Calculated properties

Compound, Space group, System, Functional, Remark, Formation energy per atom [eV atom⁻¹], experiment
Zr3Ni6Al2, "Im-3m, no. 229", -, DFT-r2SCAN, -, -0.6, -
ordered AlAs0.875Sb0.125, "I-42m, no. 121", -, r²SCAN+rVV10, doubtful: it includes the strain energy of another functional's geometry, -0.5, -
Hf3Pt2Au, P4/mmm, -, DFT-PBEsol, -, -0.8, -
Fe3CoPt4, "P4/mmm, no. 123", -, N12, doubtful: it includes the strain energy of another functional's geometry, -0.2, -
Y0.25Al0.75B2, "P6/mmm, no. 191", disordered solid solution, DFT-r2SCAN, -, -0.1, -
Sc4Pd4SnPb, "P4/m, no. 83", -, DFT-r2SCAN, -, -0.9, -
hexagonal zinc sulphide, -, -, r²SCAN+rVV10, -, -1.0, "ZnS (sphalerite, F-43m): formation enthalpy -206 kJ/mol (298 K)"
SrCaMgAsSb, Cmc21, -, vdW-DF3-opt2, -, -1.1, -
LaY2Sb3, "P-3m1, no. 164", -, r²SCAN+rVV10, -, -1.4, -
CuAl2-type diiron boride, -, -, DFT-PBE, -, -0.3, "formation enthalpy -66.89 kJ/mol (powder, 298 K)"
Sc3AsS, Pnma, -, DFT-r2SCAN, -, -1.5, -
BaSr2ThSe7, "Imm2, no. 44", -, r²SCAN+rVV10, -, -1.9, -
FeTiF6, "P-1, no. 2", -, r²SCAN+U, -, -3.2, -
Ca5Pd2Bi, "I4/mcm, no. 140", -, DFT-r2SCAN, -, -0.7, -
Bi4Cu4S9, "Pnma, no. 62", -, DFT-r2SCAN, -, -0.3, -
CuGa3P2Se2, "P-4m2, no. 115", -, PET-OMAD-S (machine-learned potential), -, -0.4, -
AuSi4P2, "C2/m, no. 12", -, PET-OMat-S (machine-learned potential), -, 0.1, -
Sc7In8NbF48, "R-3, no. 148", -, DFT-r2SCAN, -, -3.4, -
La2YGaC, "P4/mmm, no. 123", -, DFT-r2SCAN, -, -0.4, -
GaTaO4 (gallium tantalate), "Cmmm, no. 65", -, DFT-HSE06, -, -2.5, -
Tl2AlH5, "P4/mmm, no. 123", -, RPA@r²SCAN, -, 0.2, -
SrTe2O6, R3, -, rVV10, -, -1.5, -
ZrRhAuZn, "I-4m2, no. 119", -, DFT-PBEsol, -, -0.6, -
LaAgZnAs2, "P2/m, no. 10", -, DFT-r2SCAN, -, -0.8, -